Lattice constant a: theory against experiment

cubic perovskite CsSrF3
- calculated, DFT-PBE: 4.829 Å
- calculated, DFT-HSE06: 4.788 Å
- calculated, DFT (LDA): 4.653 Å
- calculated, DFT-PBEsol: 4.737 Å
- calculated, DFT-r2SCAN: 4.764 Å
- expt.: 4.75 Å

CNGS (Ca3Ga3Si2NbO14)
- calculated, DFT-r2SCAN: 8.097 Å
- expt.: 8.091 Å (langasite type, single crystal, colorless crystal, neutron diffraction)

matlockite PbFCl
- calculated, DFT (LDA): 4.015 Å
- expt.: 4.09 Å (matlockite)

SmCd (Pm-3m)
- calculated, DFT-PBE: 3.905 Å
- expt.: 3.771 Å (diffraction)

URuSn (P-62m)
- calculated, DFT-PBEsol: 7.225 Å
- expt.: 7.369 Å (Fe2P type, X-ray diffraction)

Ba4Ta2O9 (P63/m)
- calculated, DFT-HSE06: 6.093 Å
- calculated, DFT-r2SCAN: 6.095 Å
- calculated, DFT-PBEsol: 6.047 Å
- expt.: 6.189 Å (diffraction)

fcc Ag
- calculated, DFT (LDA): 4.003 Å
- calculated, PBE0: 4.135 Å
- calculated, DFT-HSE06: 4.14 Å
- calculated, DFT-PBE: 4.147 Å
- calculated, DFT-r2SCAN: 4.105 Å
- expt.: 4.089 Å (fcc, in as-prepared multiphase oxide composite powder, XRD Rietveld refinement)

EuOF (R-3m)
- calculated, DFT-PBEsol: 3.872 Å
- expt.: 3.884 Å (rhombohedral, hexagonal axes)

Lu2O3 (Ia-3)
- calculated, DFT-HSE06: 10.39 Å
- calculated, DFT-r2SCAN: 10.36 Å
- calculated, DFT-PBEsol: 10.31 Å
- calculated, DFT-PBE: 10.44 Å
- calculated, PBE0: 10.39 Å
- expt.: 10.39 Å (D5_3 (bixbyite type), diffraction)

NpAl3 (Pm-3m)
- calculated, DFT-PBEsol: 4.205 Å
- expt.: 4.262 Å

B1 PuS
- calculated, DFT-PBEsol: 5.503 Å
- expt.: 5.536 Å
- expt.: 5.537 Å (NaCl type)
- expt.: 5.54 Å (NaCl type)
- expt.: 5.53 Å (diffraction)

Sb2STe2 (R-3m)
- calculated, HSE06+D3: 4.129 Å
- calculated, r2SCAN+D3(BJ): 4.153 Å
- calculated, r2SCAN+rVV10: 4.16 Å
- expt.: 4.168 Å

LaFeNb2O7Cl (P4/mmm)
- calculated, DFT-r2SCAN: 3.865 Å
- expt.: 3.879 Å (powder X-ray diffraction)

Y2CF2 (P-3m1)
- calculated, DFT-r2SCAN: 3.664 Å
- calculated, DFT-PBEsol: 3.627 Å
- calculated, DFT-HSE06: 3.652 Å
- expt.: 3.665 Å (300 K, powder XRD)

LiIr (P-6m2)
- calculated, DFT-PBEsol: 2.638 Å
- calculated, DFT-PBE: 2.666 Å
- expt.: 2.65 Å (hexagonal, isostructural to LiRh (P-6m2), powder XRD)
- expt.: 2.649 Å (diffraction)

Nd2Ni2Cd (P4/mbm)
- calculated, DFT-PBE: 7.478 Å
- expt.: 7.509 Å (single crystal, single-crystal X-ray diffraction)